{"compound": "GaSi3C3N", "space_group": "Pm", "method": "DFT (r2SCAN)", "lattice constant a [Å]": 5.072, "cell length b [Å]": 3.092, "cell length c [Å]": 5.364, "crystallographic density D_x [g cm⁻³]": 4.027, "avg. NN distance r_NN [Å]": 1.860, "cell angle beta (conventional cell) [degrees]": 90.24}
{"compound": "monoclinic TaNi3", "method": "r²SCAN+D3", "lattice constant a [Å]": 4.478, "cell length b [Å]": 5.049, "cell length c [Å]": 8.522, "beta [degrees]": 100.86, "measured": "a = 4.532, b = 5.125, c = 8.632 Å (quoted cell, on the paper's own axes)"}
{"compound": "Cu4SnGeTe6", "space_group": "Cm", "system": "+1% axial strain in the [010] direction", "method": "DFT (r2SCAN)", "lattice constant a [Å]": 7.371, "cell length b [Å]": 12.96, "cell length c [Å]": 7.370, "crystallographic density D_x [g cm⁻³]": 6.012, "avg. NN distance r_NN [Å]": 2.588, "shortest bond length from Sn to its first coordination sphere [Å]": 2.773}
{"compound": "LaLuAl2O6", "space_group": "R32", "method": "DFT (r2SCAN)", "lattice constant a [Å]": 5.303, "cell length c [Å]": 12.86, "crystallographic density D_x [g cm⁻³]": 7.378, "avg. NN distance r_NN [Å]": 1.980}
{"compound": "Pb2CdSnTe4", "space_group": "P4mm", "system": "substitutional chlorine impurity at the tellurium site (next to 1 Cd, 1 Pb and 4 Sn), sublattice concentration 1/16", "method": "DFT (r2SCAN)", "lattice constant a [Å]": 4.521, "cell length c [Å]": 12.76, "average bond length at the dopant site (6 nearest neighbors) [Å]": 3.236, "change in cell volume per atom [%]": -0.053}
{"compound": "Hf2SnSSe5", "space_group": "P3m1", "method": "HSE06+D3", "lattice constant a [Å]": 3.741, "cell length c [Å]": 18.93, "crystallographic density D_x [g cm⁻³]": 6.532, "avg. NN distance r_NN [Å]": 2.643, "shortest bond length from Se to its first coordination sphere [Å]": 2.660, "first-shell Se bond distance (max.) [Å]": 2.679}
{"compound": "Ti5Mo3", "space_group": "P4/mmm", "system": "-1.5% axial strain in the [001] direction", "method": "DFT (r2SCAN)", "lattice constant a [Å]": 3.239, "cell length c [Å]": 12.35, "crystallographic density D_x [g cm⁻³]": 6.756, "avg. NN distance r_NN [Å]": 2.684, "shortest bond length from Ti to its first coordination sphere [Å]": 2.646, "first-shell Ti bond distance (max.) [Å]": 3.255}
{"compound": "Zr5Ge3", "space_group": "P63/mcm", "system": "Cr substituting for Ge, 16.7% Cr", "method": "DFT (r2SCAN)", "lattice constant a [Å]": 8.051, "cell length c [Å]": 5.660, "average bond length at the dopant site (11 nearest neighbors) [Å]": 2.913, "change in cell volume per atom [%]": -0.170}